Calculated properties

We ran r²SCAN on PrOs2Si2 [I4/mmm] and found that its ħω_p is 4.7 eV, its root-mean-square Fermi velocity is 0.56 ×10⁶ m/s, its total DOS at the Fermi level (both spins) is 0.46 per eV per atom, its λ is 0.29, its electron-phonon coupling parameter for transport is 0.31 and its λtr-weighted median phonon energy is 15 meV.
When electrons as charge carriers in ordered Hg0.2Cd0.8O [C2/m] is calculated with r2SCAN + SOC (remark: The undoped crystal's own electrons and holes change the coefficient by 10 μV/K or more up to 10²⁰ per cm³ at 300 K, up to 10²⁰ at 600 K and up to 10²⁰ at 900 K, and the second set's often at heavier doping and lower temperature too. Those values, of which some even have their sign reversed, hang on the overlap, and on giving electrons and holes the same relaxation time. r2SCAN can close a real gap), the S (900 K, doping 1e+18 cm⁻³) is 17 μV K⁻¹, the S (900 K, doping 1e+19 cm⁻³) is 16 μV K⁻¹ and the S (900 K, doping 1e+20 cm⁻³) is -3 μV K⁻¹.
We ran r2SCAN+U on MnB2O4 [C2/c] (temp. 600 K) and found that its median heat-carrier speed in the most thermally conductive direction is 3.2 km s⁻¹ and its median lifetime of heat-carrying phonons along the direction of highest thermal conductivity is 0.94 ps.
When electrons as charge carriers in RbSb2 [C2/m] is calculated with HSE06 + SOC, the maximum power factor per unit relaxation time (PF/τ) for Seebeck magnitudes ≥ 100 μV/K at 300 K is 12 ×10¹⁰ W/(m K² s).
We ran GGA-PBEsol on body-centered cubic Nb and found that its G (polycrystalline average) is 28.1 GPa, its aggregate Young's modulus is 80.2 GPa, its ν_iso is 0.427, its C11 is 265 GPa, its C12 is 143 GPa and its C13 is 143 GPa. Measurements on it find a shear modulus of 38.2 GPa (polycrystal, 293 K, compact niobium), a Young's modulus of 104.9 GPa (bcc, polycrystal, 298 K), a Poisson's ratio of 0.38, a C11 of 252.7 GPa (bcc, single crystal) and a C12 of 134.5 GPa (bcc, single crystal, 300 K).
We ran r2SCAN+rVV10 on a-Ta0.53Si0.21Al0.13Ti0.13O2.2 (remark: a learned potential made the glass) and found that its specific heat capacity in the harmonic approximation at 500 K is 0.464 J/g·K and its specific heat capacity in the harmonic approximation at 600 K is 0.485 J/g·K.
We ran HSE on weberite-type La3TaO7 and found that its theoretical band gap is 5.22 eV. In experiments on it, the band gap is 4.6 eV (orthorhombic weberite).
When MgP4O11 [P21/c] is calculated with r²SCAN, the me* along b is 0.52 m0, the electron effective mass along a direction 7° from [001] is 0.56 m0 and the effective mass of electrons at an angle of 7° to the normal of the (100) plane is 0.64 m0.
We ran r2SCAN+rVV10 on AgTeO4 [P2/m] and found that its energy offset ΔE to the next same-spin valence band is 0.20 eV.
We ran r²SCAN on Hf2RhIrBi2 [Pm] and found that its convex hull distance ΔE_hull is 0.0 meV per atom, its cohesive energy is 5.70 eV/atom, its mass density is 13.57 g/cm3 and its ΔEf with SOC is -0.668 eV/atom.
When Ti4AuC2As [P-6m2] is calculated with vdW-DF2 (remark: doubtful: it includes the strain energy of another functional's geometry), the formation energy from the elements is -0.70 eV/atom.
We ran r²SCAN on alpha-UH2O4 (ε_biax = +1% in the (100) plane) and found that its unit-cell parameter a is 4.212 Å, its b lattice parameter is 10.41 Å, its c is 6.967 Å, its mass density is 6.606 g/cm3, its nearest-neighbor distance averaged over all atoms is 1.323 Å and its out-of-plane strain ε⊥ for the (100) orientation is -0.440 %. As measured, UH2O4 (Cmce) has a = 4.242, b = 10.302, c = 6.868 Å (single crystal, single-crystal X-ray diffraction, on the paper's own axes). As measured, unstrained UH2O4 (α, Cmce) has a density of 6.73 g/cm³.
When ordered Ga1.5Al0.5O3 [P-1] is calculated with r²SCAN, the mass density is 5.42 g/cm3, the energy above the convex hull of competing phases is 4 meV per atom and the cohesive energy is 5.30 eV/atom.
When Ca6MgAl [I4/mmm] is calculated with r²SCAN, the EFG Vzz (Mg) is -0.43 ×10²¹ V/m², the (Vxx − Vyy)/Vzz at the Mg site is 0.00, the modulus of the magnesium nuclear quadrupole coupling e²Qq/h is 2.05 MHz, the maximum magnesium nuclear quadrupole resonance (NQR) frequency is 0.614 MHz, the EFG Vzz (Al) is 0.44 ×10²¹ V/m² and the (Vxx − Vyy)/Vzz at the Al site is 0.00.
When O on N's site in Hf3N4 [C2/m] (site 4i at 0.15 0 0.34) is calculated with HSE (remark: further charges may be stable), the (0/1+) level relative to the valence band maximum is 1.89 eV and the (0/1+) level's depth below the conduction band minimum is 0.00 eV.
When PtCu3 [Pmm2] (-1% [010] uniaxial strain) is calculated with TASK, the density of states within about 0.2 eV of the Fermi energy is 0.294 states/eV per atom and the average electron speed at the Fermi level is 7.166 10⁵ m/s.